| compound | symmetry | system | functional | remark | result | experiment |
|---|---|---|---|---|---|---|
| monoclinic Pb2(IO3)(PO4) | P21/c | - | r2SCAN meta-GGA | - | shortest P–O distance 1.54 Å; shortest I–O distance 1.82 Å; shortest Pb–O distance 2.47 Å | - |
| cubic TaPtCuZn | F-43m | - | r2SCAN meta-GGA | - | Ta 5d PDOS at EF (states/eV/Ta atom) 0.65; Pt 5d PDOS at EF (states/eV/Pt atom) 0.12; Cu 3d PDOS at EF (states/eV/Cu atom) 0.15; Zn 3d PDOS at EF (states/eV/Zn atom) 0.005 | - |
| orthorhombic Zr5Pd9P7 | Amm2 | - | r2SCAN meta-GGA | - | unscreened Drude plasma energy 1.44 eV; lowest principal unscreened plasma frequency 1.10 eV; lowest plasmon energy ħω_pl 19.03 eV; solar absorptivity of the opaque material 49 %; visible transmittance T_vis at a film thickness of 10 nm 27 %; width of the energy range where the principal components of Re ε differ in sign 0.00 eV | - |
| MnPaCl6 | P-31m | - | r2SCAN+U+rVV10 | - | hole effective mass in the ab plane 36 m₀; effective hole mass along the crystallographic c axis 11 m₀ | - |
| monoclinic K2TiO2Se | C2/c | - | r2SCAN meta-GGA | - | occupation n_4p per Se atom 5.1; centroid of the occupied Se 4p PDOS (E_VBM = 0) -0.93 eV | - |
| monoclinic SrSn2S3 | P21/c | - | r2SCAN+rVV10 | - | average volume of strontium atoms by Bader partitioning 19.0 Å3; average volume of tin atoms by Bader partitioning 24.2 Å3; average volume of sulfur atoms by Bader partitioning 29.3 Å3 | - |
| NiCu3Au2 | Cmmm | - | r2SCAN meta-GGA | - | plasma frequency 5.90 eV; √⟨v_F²⟩ 7.45 ×10⁵ m/s; ρλ 10.9 ×10⁻¹⁶ Ω m²; ħω_p,min 5.47 eV; highest plasma frequency ωp in any direction 6.39 eV; ρ0λ along the best axis 9.74 ×10⁻¹⁶ Ω m² | - |
| orthorhombic CaPd4As2 | Cmmm | - | r2SCAN meta-GGA | - | mean atoms-in-molecules (AIM) charge on Ca 1.47 e; mean atoms-in-molecules (AIM) charge on Pd -0.26 e; mean atoms-in-molecules (AIM) charge on As -0.21 e | - |
| rock-salt yttrium phosphide | Fm-3m | - | r2SCAN meta-GGA | - | electron-phonon resistivity at 300 K 38.0 μΩ·cm | - |
| monoclinic NaMnInBr4 | P21/m | - | r2SCAN+U+rVV10 | - | mean local plus induced spin moment per Mn atom 5 μB | - |
| cubic cesium oxide | Fm-3m | constrained to the Rb2O lattice | PBE0 | - | computed smallest direct gap 3.773 eV | unstrained Cs2O (R-3m): smallest direct gap = 2.2 eV (powder, 4.2 K, optical absorption) |
| tetragonal Ca5AgZn4 | P4/mmm | - | r2SCAN meta-GGA | - | mean atoms-in-molecules (AIM) charge on Ca 1.30 e; mean atoms-in-molecules (AIM) charge on Ag -1.33 e; mean atoms-in-molecules (AIM) charge on Zn -1.29 e | - |
| brownmillerite-type La2Co2O5 | - | - | r2SCAN+U | without LO-TO splitting | maximum zone-center phonon frequency (no LO-TO splitting) 629 cm^-1 | - |
| triclinic dichloroquinacridone | P-1 | - | r2SCAN+rVV10 shifted to the HSE06 gap | - | computed onset energy in excess of the band gap Eg 0.04 eV; absorption threshold for vertical transitions at α = 10 μm⁻¹ 2.28 eV | - |
| rhombohedral indium fluoride(0001) slab | R-3c | top layer a half-occupied layer of F, then In, from the bulk band edges | HSE06 hybrid DFT | - | surface electron affinity 6.40 eV | - |
| BiPS4 | Ibca | interstitial Bi | r2SCAN+rVV10 with HSE06 band edges | further charges may be stable; From another starting structure this defect rearranged the whole cell, so a lower form exists, its energies are upper limits, and its levels may be wrong | (+3/+1) thermodynamic transition level above the valence band edge 1.66 eV; (+3/+1) thermodynamic transition level below the conduction band edge 0.63 eV | - |
| monoclinic SrCa4CdSe6 | C2/m | biaxially strained by -2.4% in the (010) plane | DFT (PBEsol) | - | lowest zone-centre optic mode frequency (negative when imaginary) 51.95 cm^-1; direction-averaged optical dielectric constant 6.432; static refractive index n(0) averaged over directions 2.536 | - |
| TlInO2(OH)2 | Pm | - | r2SCAN meta-GGA | - | average volume per atom 10.7 Å3/atom | - |
| Si5C | P2/m | -2.25% biaxial strain in the (001) plane | revTPSS | - | density of states within about 0.4 eV of the Fermi energy 0.128 states/eV per atom | - |
| monoclinic Rb8ZrMo6O24(010) slab | C2/m | top layer 2 O, then Rb2O2, from the bulk band edges | HSE06 hybrid DFT | - | surface electron affinity 2.54 eV | - |
| ZB indium phosphide | - | O-on-P substitution (OP) | DD-RSH-CAM | - | (+1/0) thermodynamic transition level above the valence band edge 1.12 eV; (+1/0) thermodynamic transition level below the conduction band edge 0.34 eV | - |
| tetragonal bismuth oxyselenide | I4/mmm | Ga-on-Bi substitution (GaBi), 1 of 10 replaced | SCAN0 | - | computed largest eigenvalue gap in the neighborhood of the Fermi level 2.041 eV; computed energy separation between the highest filled and lowest empty states 2.041 eV | - |
| tetragonal Sr2CoMnO6 | I4/mmm | - | r2SCAN+U | - | main component Vzz of the EFG tensor at Sr -1.06 ×10²¹ V/m²; ηQ(Sr) 0.00; Sr quadrupolar coupling magnitude 7.81 MHz; highest-frequency Sr NQR line 1.30 MHz; main component Vzz of the EFG tensor at Co 14.9 ×10²¹ V/m²; ηQ(Co) 0.00 | - |
| triclinic C18H18N4NiO6 | P-1 | - | r2SCAN+rVV10 | - | bulk modulus K 23 GPa | - |